[DFT (r2SCAN)] orthorhombic Cl2 La4 O1 S4 in Cmc2₁: formation energy = -2.81 eV per atom
[DFT (r2SCAN)] SrSi7N10 in Pc: formation energy = -1.31 eV per atom
[DFT (r2SCAN)] hexagonal Gd6 Ni1 Te2 in P-62m: formation energy = -0.79 eV per atom
[r²SCAN+D4] Heusler Ni₂TiGa: formation energy = -0.56 eV per atom [measured: formation enthalpy = -170 kJ/mol (298 K, direct reaction calorimetry)]
[DFT-PBEsol] monoclinic Hf3 Mo4 N7 in C2/m: formation energy = -1.01 eV per atom
[hybrid DFT (HSE06)] monoclinic Cu4 Ge1 S8 Si1 Zn2 in C2 (remark: doubtful: it includes the strain energy of another functional's geometry): formation energy = -0.62 eV per atom
[DFT (r2SCAN)] Cu6AuAl2 in P-1: formation energy = -0.17 eV per atom
[DFT (r2SCAN)] BaZnTe2O7 in Ama2: formation energy = -1.70 eV per atom
[DFT (r2SCAN)] tetragonal In1 Sm5 Zn4 in P4/mmm: formation energy = -0.42 eV per atom
[MACE-MPA-0 (machine-learned potential)] monoclinic Mn1 Mo1 Se3 Te1 in Pm (remark: doubtful: it includes the strain energy of another functional's geometry): formation energy = -0.41 eV per atom
[DFT (r2SCAN)] tetragonal As4 Co1 La2 Pt3 in P-4m2: formation energy = -0.97 eV per atom
[DFT (r2SCAN)] hexagonal lithium oxide (Li₂O) in P-6: formation energy = -1.86 eV per atom [measured: Li2O (Fm-3m): formation enthalpy = -596 kJ/mol, or -2.06 eV/atom (298 K)]
[r²SCAN+rVV10] orthorhombic K1 P5 Si25 in Imm2: formation energy = -0.05 eV per atom
[rVV10] L12-ordered Mn₃Ir: formation energy = -0.19 eV per atom
[DFT (r2SCAN)] hexagonal Ag4 In1 Sc1 in P6/mmm: formation energy = -0.13 eV per atom
[r²SCAN+U] trigonal Ce1 O6 U1 V1 in P-31c: formation energy = -3.22 eV per atom
[DFT (r2SCAN)] orthorhombic S5 Sb1 Sr2 Zn1 in Cmc2₁: formation energy = -1.34 eV per atom
[hybrid DFT (HSE06)] tetragonal Cd1 Ru2 Sc3 in P4/mmm: formation energy = -0.67 eV per atom
[SG4] AgNaAl2Te4 in I-4: formation energy = -0.37 eV per atom
[DFT (r2SCAN)] orthorhombic Ir3 Mg2 Sn1 in Cmmm: formation energy = -0.39 eV per atom
[DFT (r2SCAN)] Tm2Te4O11 in C2/c: formation energy = -2.02 eV per atom
[hybrid DFT (HSE06)] CdZn3S2Te2 in P3m1: formation energy = -0.70 eV per atom
[r²SCAN+rVV10] monoclinic Bi3 Sb1 Te6 in P2₁/m: formation energy = -0.19 eV per atom
[r²SCAN+rVV10] Cs3Cu3As2 in R-3m: formation energy = -0.37 eV per atom